We ran r²SCAN on Ir$_6$MoTi$_5$ [Immm] and found that its real permittivity ε′ at 633 nm is 16 and its imaginary part of the dielectric constant at a wavelength of 633 nm is 37. We ran the study of a defect (r2SCAN, against HSE06's band edges) on interstitial Cl in B4C [Cm] and found that its energy of formation of the defect with the Fermi energy at the gap centre, in the growth limit that favours it is 8.71 eV and its interstitial formation energy at mid-gap (elemental reference) is 7.26 eV. When GaSr$_6$N$_5$ [P6$_3$/mcm] (temperature: 600 K) is calculated with r²SCAN, the median phonon mean free path for heat conduction is 10 nm, the median heat-carrier speed is 2.7 km s⁻¹ and the median lifetime of the phonons responsible for heat conduction is 4.0 ps. When Sr$_2$RaF$_6$ [I4/mmm] is calculated with r²SCAN, the distance to the convex hull is 28 meV atom⁻¹, the cohesive energy E$_c$ is 5.30 eV per atom, the volumetric mass density is 5.31 g/cm3 and the formation energy per atom including spin-orbit coupling is -4.156 eV per atom. When the $\mathrm{Cl_{O}}$ defect in zircon-type scandium vanadate is calculated with r2SCAN with HSE06 band edges (remark: further charges may be stable), the ZPL energy for hole capture by the 0 charge state is 3.13 eV, the lattice reorganization energy λ (h⁺ capture, initial q = 0) is 1.01 eV, the mean energy of the phonons coupled to hole capture by a centre of charge 0 is 81 meV, the Huang–Rhys factor (lower bound) for hole capture in the 0 charge state is 12.5, the classical nonradiative hole-trapping barrier (defect charge 0 before capture) is 1.11 eV and the vertical emission energy for radiative hole capture by the 0 state is 2.12 eV. We ran r2SCAN+rVV10 on PdZnCs$_2$Cl$_6$ [I4/mmm] and found that its nearest-neighbour bond length d(Zn–Cl) is 2.18 angstrom, its nearest-neighbour bond length d(Pd–Cl) is 2.33 angstrom and its nearest-neighbour bond length d(Cs–Cl) is 3.59 angstrom. We ran r2SCAN+SOC on La$_2$SrBaF$_{10}$ [C2] and found that its formation energy from the elements is -4.34 eV per atom. Experimentally, CsErZnSe3 (Cmcm) has an optical gap of 2.56 eV (for the face normal to the 10.9 Å axis, at an unstated temperature, by optical absorption, on a single crystal). We ran r2SCAN+rVV10 with independent particles and HSE06's gap, where absorption reaches 1 per μm on CsErZnSe3 [Cmcm] (on the r2SCAN+rVV10 structure) (remark: by direct transitions alone, 0.15 eV above the indirect gap; 4f levels left out) and found that its calculated E$_g$ (optical) is 3.20 eV. When ZnMg$_3$Ba [P6$_3$/mmc] is calculated with r²SCAN, the DOS at E$_F$ is 0.68 per eV per atom. When GaNi$_6$Ti [P4/mmm] is calculated with r2SCAN, from the optical spectrum, the intraband plasma frequency is 3.11 eV. We ran r²SCAN on La3Ru on amorphous ZrO2 (remark: a learned potential made the glass) and found that its electrode work function (WF) after interface cleavage is 2.701 eV. When TlY$_2$RbSe$_4$ [P$\bar{6}$m2] (+1% (11$\bar{2}$0) biaxial strain) is calculated with SG4, the mean atomic volume is 29.0 Å3/atom. We ran r2SCAN+rVV10 on a film of InGaAs$_2$(100) [P$\bar{4}$m2] [zincblende (110)] on MgTe$_2$(110) [Pa$\bar{3}$] and found that its W$_{sep}$ is 0.740 J m-2, its shortest nearest-neighbour distance across the interface is 2.64 angstrom and its interface dipole potential step ΔV is -0.163 eV. When a PdCoO$_2$/Si(110) Schottky contact is calculated with r²SCAN, the specific interface energy γ$_i$ is -5.24 J m-2. We ran r²SCAN on orthorhombic dicalcium germanide and found that its root-mean-square displacement of Ca along one axis at 0 K is 0.057 angstrom and its root-mean-square displacement of Ge along one axis at 0 K is 0.047 angstrom. We ran optB88-vdW on C15 Cr$_2$Zr [Fd$\bar{3}$m] and found that its shear modulus of a randomly oriented polycrystal is 48.7 GPa, its E$_{iso}$ is 134 GPa, its effective isotropic Poisson ratio is 0.378, its elastic modulus C$_{11}$ is 243 GPa, its elastic modulus C$_{12}$ is 154 GPa and its elastic modulus C$_{13}$ is 154 GPa. When SnTi$_2$N [P6$_3$/mmc] is calculated with HSE06, the mean atomic volume is 14.3 Å3/atom. We ran r²SCAN on NiFe$_3$ [P2/m] and found that its single-crystal elastic constant C44 is 95.5 GPa, its single-crystal elastic constant C55 is 69.8 GPa, its single-crystal elastic constant C66 is 66.3 GPa, its single-crystal elastic constant C15 is 0.2 GPa, its single-crystal elastic constant C25 is -23.4 GPa and its single-crystal elastic constant C35 is 30.2 GPa. When the O 1s core level of La2MoO6 [I41/acd] is calculated with HSE06, the binding energy relative to the valence band maximum is 526.81 eV. We ran r²SCAN on GaInZnMg$_2$ [P2$_1$/m] and found that its unscreened intraband plasma energy is 5.42 eV, its minimum unscreened ħω_p over polarizations is 4.64 eV, its lowest-energy plasmon is 12.12 eV, its LSPR quality factor −ε′/ε″ (λ = 633 nm) is 0.67, its solar-weighted absorptance of an optically thick sample is 26 % and its daylight transmission at 10 nm thickness is 13 %. When CrCuSr$_2$O$_3$S [P4/nmm] is calculated with HSEsol, the mean atomic volume is 14.1 Å3/atom. We ran r2SCAN shifted to the HSE06 gap with spin–orbit coupling on LiInI4 [P21/c] and found that its b-axis refractive index at 589 nm is 2.14, its refractive index (589 nm, 33° from c) is 2.19 and its refractive index at 589 nm for light polarized at 36° to a is 2.25. We ran r²SCAN on KBrF$_2$ [C2/m] and found that its mean high-frequency relative permittivity is 2.155 and its static refractive index n(0) averaged over directions is 1.468. We ran r2SCAN+rVV10 on R-3m CuRhO2(01-12) on F-43m InP(100) and found that its shortest nearest-neighbour distance across the interface is 2.12 angstrom and its interface dipole potential step ΔV is -0.224 eV.